Simulation summary

1. monoclinic Mg₃Rh₄B₂ (P2/m): DFT (r2SCAN) single-crystal elastic constant C46 0.5 GPa
2. Nd4O4Se3 (Amm2): DFT (r2SCAN) (remark: signs depend on the cell's orientation) ionic contribution to the electro-optic coefficient r51 4.23 pm/V, ionic contribution to the electro-optic coefficient r13 5.51 pm/V, ionic contribution to the electro-optic coefficient r33 0.72 pm/V, ionic contribution to the electro-optic coefficient r42 0.08 pm/V, ionic contribution to the electro-optic coefficient r23 -0.07 pm/V
3. TiNiGa/3C-SiC (001) contact: DFT (r2SCAN) interfacial energy 1.83 J m⁻²
4. trigonal NaYCoCl₆ (P-31c): r2SCAN+U+rVV10 shifted to the HSE06 gap static index of refraction (electronic only) 1.75, optical permittivity ε_opt 3.07, real part of the complex refractive index at 589 nm 1.78, Δn(λ → ∞) 0.030, Δn at 589 nm 0.032, Vd 39
5. triclinic Cu₃ZnGe (P-1): DFT (r2SCAN) plasma energy 5.52 eV, Fermi-surface rms average of vF 8.15 ×10⁵ m/s, ρλ 14.0 ×10⁻¹⁶ Ω m², lowest free-carrier plasma energy 4.67 eV, maximum plasma frequency 6.15 eV, figure of merit ρλ along the optimal transport axis 11.5 ×10⁻¹⁶ Ω m²
6. tetragonal SrCu₄Zn₄ (I4/m): DFT (r2SCAN) interband part of Im ε(ω) at a photon energy of 3 eV 5.4, interband part of Im ε(ω) at a photon energy of 5 eV 4.7
7. LaAuO3 (Pbcm): Boltzmann equation in the hybrid HSE06 ratio of coherences' conductivity κC to total lattice thermal conductivity at room temperature (Boltzmann equation, HSE06) 3.59 %, max-to-min anisotropy ratio of the phonon thermal conductivity at room temperature from HSE06 BTE calculations 1.87, smallest eigenvalue of κ_lat (HSE06, phonon BTE, T = 300 K) 5.49 W/(m·K), mean frequency-normalised phonon linewidth at room temperature from HSE06 Boltzmann transport 2.00 %, HSE06 lattice thermal conductivity κ_lat at room temperature, averaged over x, y and z 7.19 W/(m·K)
8. Mn6C2O (Cmmm): hybrid DFT (HSE06) calculated Eg 0.0 eV
9. GaAlSe3 (Cc): DFT (r2SCAN) powder SHG coefficient 29.7 pm/V, max. d_SHG (all polarizations parallel) 55.5 pm/V, nonlinear optical Miller delta δM 0.201 pm/V
10. orthorhombic Ra₂SrBi₂ (Cmc2₁): r2SCAN+rVV10 calculated direct gap Eg^dir 0.91 eV, calculated fundamental gap including spin–orbit effects 0.53 eV
11. baddeleyite-type TiO2 (P21/c): DFT (r2SCAN) cell volume per atom 10 Å³ per atom; vs measured: volume = 8.68 Å³/atom (diffraction)
12. Bi4Mg(P2O7)4 (P1): DFT (r2SCAN) principal EFG component Vzz at the Mg site 0.58 ×10²¹ V/m², asymmetry parameter η of the Mg EFG tensor 0.62, magnitude of e²qQ/h at the Mg site 2.81 MHz, highest pure quadrupole resonance frequency of magnesium 0.791 MHz